Computed values

At the HSE06 level, an antimony-site vacancy in zinc-blende AlSb (remark: further charges may be stable) shows a transition level above valence band (+1/-1) of 0.93 eV, a transition level below conduction band (+1/-1) of 0.84 eV, a transition level above valence band (-1/-3) of 1.09 eV and a transition level below conduction band (-1/-3) of 0.67 eV.

At the r2SCAN level, Mg3Rh4B2 (P2/m) shows a mean Bader charge (Mg) of 1.58 e, a mean Bader charge (Rh) of -1.19 e and a mean Bader charge (B) of 0.00 e.

According to PET-OMat-S (machine-learned potential), Y3AgGa2 (P4/mmm) (lattice parameters set to Sc3AgGa2 values) (remark: doubtful: it relaxed to a cell whose proportions differ from the given one's by over 8%) has a lowest optical phonon at the zone centre (negative if imaginary) of 94.20 cm⁻¹.

According to r2SCAN, Bi2CuTaO6 (P21/c) has an electron density of states mass of 0.62 m_e, an effective density of conduction states at 300 K of 1.2e+19 per cm³, a distance to the next conduction band of 0.62 eV, a hole mass of 1.7 m_e, a hole density of states mass of 1.6 m_e and an effective density of valence states at 300 K of 5.2e+19 per cm³.

At the r2SCAN level, Ti3Ni4P4 (Pm) shows a plasma frequency of 1.20 eV, a rms Fermi velocity of 1.85 ×10⁵ m/s, a resistivity times mean free path of 69.9 ×10⁻¹⁶ Ω m², a lowest plasma frequency of 1.03 eV, a highest plasma frequency of 1.38 eV and a resistivity times mean free path along best axis of 55.4 ×10⁻¹⁶ Ω m².

At the r²SCAN+rVV10 level, VOF3 (P212121) shows a quadrupole coupling size (O) of 1.54 MHz and a highest NQR line (O) of 0.428 MHz.

At the r²SCAN+rVV10 level, Tl2OsI2Br4 (C2/m) shows a field gradient Vzz (Tl) of 3.11 ×10²¹ V/m², a field gradient's asymmetry (Tl) of 0.55, a field gradient Vzz (I) of 45.2 ×10²¹ V/m², a field gradient's asymmetry (I) of 0.29, a quadrupole coupling size (I) of 752 MHz and a highest NQR line (I) of 222 MHz.

According to r²SCAN+rVV10, NiMnS4 (C2/m) (600 K) has a cubic forces at classical thermal displacements percent of harmonic of 24, a four phonon percent of heat carrying phonons scattering of 11 and a tunnelling percent of conductivity of 1.

At the r²SCAN+U level, Li4Cu3Mn(PO4)4 (Pm) shows a magnetic moment of 0.1 μB/atom.

According to HSE06, BaLa5Sb6 (C2/m) has a density of states within about 0.4 eV of the Fermi level of 0.413 states/eV per atom.

At the r²SCAN+rVV10 level, alpha-ADN ((NH4)(N3O4)) shows a formation energy of -0.3 eV/atom. Experimentally, it has a formation enthalpy of -36 kcal/mol (solid).

According to r2SCAN, Zr4CoPd (P4/mcc) has a calculated band gap of 0.0 eV.

According to r²SCAN+U, KNiP3O9 (R3) has a magnetisation of 0.11 T.

At the r2SCAN level, Ni2RhIr (I-4m2) shows a largest spin moment within a sphere of 0.40 μB.

At the HSE06 level, MgCd4Te5(01-120) (R3m) (MgCd4Te5-terminated, with MgCd4Te5 beneath, from the bulk band edges) shows a surface electron affinity of 4.0 eV.

At the PBEsol level, La3YAu4Ge4 (C2/m) shows a volume of 23 Å³/atom.

According to HSE06+D3, epsilon-InSe has a calculated smallest direct gap of 1.219 eV. Measurements on it find a band gap of 1.31 eV (4 K, near-band-edge photoluminescence peak).

At the r²SCAN+rVV10 level, BaSrMnS3 (Pnma) shows an elastic constant (C44) of 31.4 GPa, an elastic constant (C55) of 29.5 GPa and an elastic constant (C66) of 39.7 GPa.

According to r2SCAN, SrPtIrO6 (P312) has a sizes of spin moments (with spin-orbit coupling, Ir) of 0.91 μB and a sizes of spin moments (with spin-orbit coupling, O) of 0.18 μB.

At the r2SCAN level, Pr2Zr2O5S2 (I4/mmm) (5 GPa) shows a largest spin moment on one atom of 1.864 μB.

According to HSE06 with r²SCAN's spin-orbit shift, MoO3/SnS2 bilayer has a calculated lower sheet's gap of 2.46 eV and a calculated upper sheet's gap of 3.04 eV.

According to r2SCAN, Pd4Pt2Ag (R-3m) has a colour CIELAB (L*) of 86, a colour CIELAB (a*) of 2, a colour CIELAB (b*) of 3 and a colour CIELAB (C*) of 3.

At the HLE16 level, W3S2Se4 (P3m1) (+1.5% axial strain along [11-20] at fixed cross-section) shows an electron effective mass of 0.53 m_e.

At the r2SCAN level, Ra2CaReO6 (Fm-3m) shows a plasma frequency of 1.29 eV, a rms Fermi velocity of 1.69 ×10⁵ m/s, a resistivity times mean free path of 57.6 ×10⁻¹⁶ Ω m² and a spin polarisation of current of 100 %.

At the r2SCAN level, V11Pt (Immm) shows an elastic constant (C44) of 43.1 GPa, an elastic constant (C55) of 85.3 GPa and an elastic constant (C66) of 50.1 GPa.

At the r²SCAN+rVV10 level, EuAuSb (P6_3/mmc) shows a bulk modulus of 60 GPa.

According to HSE06, K3Ce2YO6 (C2/m) has a calculated least direct gap of 2.83 eV.

According to PET-OMat-S (machine-learned potential), FeCo3Si2 (Cm) (Cm order with 53% unlike pairs) (remark: doubtful) has an energy relative to the C2/m order with 47% unlike pairs of 50.25 meV/atom.

According to r²SCAN+rVV10, the (010) surface of C10H12Co2N2O10 (P21/c) (ending in half a plane of H over half a plane of CN, half a plane of CH, half a plane of CH, H, half a plane of CN, H, C, O, O, half a plane of H and C, from the bulk band edges) has a surface ionization energy of 5.0 eV.

According to r²SCAN+U shifted to the HSE06 gap, GdNi2O4 (C2/c) has a refractive index at long wavelengths of 2.36, an electronic permittivity of 5.58, a refractive index at 589 nm of 2.60, a birefringence at long wavelengths of 0.443, a birefringence at 589 nm of 0.664 and an onset of direct absorption at 1 per μm of 2.36 eV.

At the HSE06 level, BaV2F6(11-20) (P-31m) (11.0 Å slab) (remark: not the ground state) shows a largest spin moment on one atom of 2.450 μB.

At the HSE06 level, YPdSb (P6_3mc) shows a calculated band gap of 0.0 eV.